First-principles data

RuFeSrO$_6$ [#149] / r2SCAN+U / ΔE to next VB (same spin) 0.46 eV
Ti$_2$N(210)/AlAs(110) stack / r2SCAN+rVV10 (remark: this method failed a lab check: work of separation) / work of separation per unit area 2.41 J/m^2
Ga$_2$MgSeSTe$_2$ [#1] / r2SCAN+rVV10 / volume per atom 28 Å³/atom
Sn$_7$Ti$_3$O$_{20}$ [#65], substitutional Nb on the Ti site, 4l Wyckoff site, x = 0, y = 0.5, z = 0.3 / r2SCAN with HSE06 band edges (remark: further charges may be stable) / emission FWHM at 300 K for hole capture in charge state 0 0.60 eV
BiAg$_3$Te$_4$(110) surface [#12], top layer a half-occupied layer of Ag, then 2 Te / r2SCAN+rVV10 / azimuthally averaged tensile surface stress -0.1 N/m
Tb$_2$Te$_4$O$_{11}$ [#15] / r2SCAN / volume per atom 15 Å³/atom; vs expt.: volume = 14.54 Å³/atom (diffraction)
chalcopyrite copper aluminum diselenide, -1.5% (100) biaxial strain / PBEsol / m$_h$* (harmonic average over directions) 0.321 m0 / energy difference ΔE with respect to the unstrained lattice 2.649 meV atom⁻¹ / average in-plane normal stress (+ tensile, − compressive) -1.304 GPa
ScLaSrO$_4$ [#107] / r2SCAN / effective mass of electrons 0.73 m0
Sr2InTaO6 [C2/m], Li on Sr's site, in the growth that favours it most / r2SCAN with HSE06 band edges / defect formation energy ΔH$_D$,q (q = +2, E$_F$ = E$_V$) 1.20 eV / defect formation energy ΔH$_D$,q (q = 0, E$_F$ = E$_V$) 2.31 eV / defect formation energy ΔH$_D$,q (q = -1, E$_F$ = E$_V$) 3.36 eV
Na6UMo4O18 [P-1] / HSE06 / computed lowest direct bandgap 4.26 eV / computed fundamental gap including spin–orbit effects 4.09 eV / computed min. direct gap (incl. SOC) 4.10 eV
RhMn$_3$ [#221], +2.25% (001) biaxial strain / AM05 (remark: doubtful) / volume per atom 11 Å³/atom
In$_2$Mg$_2$O$_5$ [#194] / LDA (remark: doubtful: it includes the strain energy of another functional's geometry) / heat of formation -2.3 eV atom⁻¹
HgRbF$_5$ [#12] / r2SCAN / ⟨ω$_{ph}$⟩ 209 cm⁻¹ / T$_D$ derived from the average phonon frequency 402 K / largest phonon band gap 84 cm⁻¹ / energy of zero-point lattice vibrations 38.9 meV atom⁻¹ / specific heat at constant volume at 298 K 0.407 kJ/(kg K)
Al$_7$P$_2$Bi$_3$Sb$_2$ [#8] / PET-MAD-S 1.6 (machine-learned potential) / Hill shear modulus 31.12 GPa / Hill-averaged Young's modulus 78.27 GPa / Voigt-Reuss-Hill Poisson ratio ν$_{VRH}$ 0.257 / aggregate compressional wave velocity V$_P$ 4.451 km/s / transverse acoustic velocity v$_T$ in polycrystalline form 2.544 km/s / Debye temperature from elastic constants 278.3 K
Ni$_7$PdGe$_4$ [#6], substitutional Fe on the Ni site (site 2 of 7), 1 of 14 replaced / PBEsol / substitutional energy 0.4 eV
TaW [Imma] / r2SCAN / plasma energy 6.53 eV / root-mean-square Fermi velocity 6.44 ×10⁵ m/s / interconnect figure of merit ρλ 8.20 ×10⁻¹⁶ Ω m² / lowest free-carrier plasma energy 5.43 eV / largest principal plasma frequency 7.17 eV / electrical resistivity times electron mean free path (ρ·λ) for transport along the best axis 6.78 ×10⁻¹⁶ Ω m²